Computed values

Task: estimate the DFT-r2SCAN result for tetragonal PtS (+2% axial strain in the [100] direction).
Answer: c-axis length 6.067 Å, crystal density 9.985 g/cm³, average nearest-neighbor distance 2.324 Å, smallest first-neighbour distance of platinum 2.321 Å, maximum distance from Pt to its first-shell neighbors 2.333 Å and average transverse strain -0.407 %
In the lab, unstrained PtS (P42/mmc) shows a = 3.47, c = 6.11 Å (X-ray powder diffraction). In the lab, unstrained PtS (cooperite, P42/mmc) shows a density of 10.254 g/cm³ (298 K, X-ray diffraction).

Task: estimate the DFT-r2SCAN result for chursinite (Hg3AsO4).
Answer: n(O 2p) per atom summed over filled states 5.1 and VBM-referenced center of mass of the occupied O 2p partial DOS -3.29 eV

Task: estimate the DFT-r2SCAN result for CaMgGa2Al2 [P-3m1].
Answer: electric field gradient (EFG) Vzz at calcium nuclei -0.54 ×10²¹ V/m², (Vxx − Vyy)/Vzz at the Ca site 0.00, magnitude of CQ(Ca) 0.531 MHz, highest pure quadrupole resonance frequency of calcium 0.114 MHz, electric field gradient (EFG) Vzz at magnesium nuclei -0.13 ×10²¹ V/m² and (Vxx − Vyy)/Vzz at the Mg site 0.00

Task: estimate the DFT-r2SCAN result for BaYF5 [P-1, #2].
Answer: convex hull distance ΔE_hull 38 meV per atom, E_coh 5.86 eV per atom and crystal density 5.17 g/cm³

Task: estimate the DFT-r2SCAN result for Pb5Zr3Ti2O15 [Cm, #8] (remark: signs depend on the cell's orientation).
Answer: second harmonic generation (SHG) coefficient d33 -11.0 pm/V, second harmonic generation (SHG) coefficient d12 4.85 pm/V, second harmonic generation (SHG) coefficient d11 -4.58 pm/V, second harmonic generation (SHG) coefficient d31 -4.34 pm/V, second harmonic generation (SHG) coefficient d13 2.21 pm/V and second harmonic generation (SHG) coefficient d32 0.02 pm/V

Q: What does r2SCAN+rVV10 give for P2_1/c Ba3As14(010) on a Cmc2_1 ZrGeTe4(010) substrate?
A: The separation work is 0.220 J m-2, the smallest cross-interface atomic separation is 2.92 Å and the interfacial dipole shift is -0.174 eV.

Task: estimate the r2SCAN+U result for olivine MgFeSiO4.
Answer: r.m.s. amplitude of vibration of magnesium parallel to the a axis at 298 K 0.087 Å, root-mean-square displacement of magnesium atoms along b at 298 K 0.070 Å, rms displacement of Mg along c at 298 K 0.069 Å, r.m.s. amplitude of vibration of iron parallel to the a axis at 298 K 0.069 Å, root-mean-square displacement of iron atoms along b at 298 K 0.072 Å and rms displacement of Fe along c at 298 K 0.076 Å

Task: estimate the DFT-r2SCAN result for LiYMo2O8 [P-1, #2].
Answer: calculated direct band gap 3.66 eV and calculated band gap in the presence of spin-orbit coupling 3.62 eV

Task: estimate the r2SCAN+rVV10 result for CsGaS3 [P21/c].
Answer: elastic stiffness constant C44 8.9 GPa, elastic stiffness constant C55 5.9 GPa, elastic stiffness constant C66 12.3 GPa, elastic stiffness constant C15 1.9 GPa, elastic stiffness constant C25 1.8 GPa and elastic stiffness constant C35 -6.9 GPa

Q: What does r2SCAN+rVV10 give for Pm-3m ScPt3(110) on a P6_3/mmc LiO(11-20) substrate, fit 2?
A: The smallest cross-interface atomic separation is 1.90 Å and the interfacial dipole shift is -0.394 eV.

Task: estimate the DFT-r2SCAN result for Mg2Rh5SnB2 [P4/mbm, #127].
Answer: D(EF) 0.21 per eV per atom

Task: estimate the DFT-r2SCAN result for ZrAgH [P4/nmm].
Answer: bulk modulus B0 123 GPa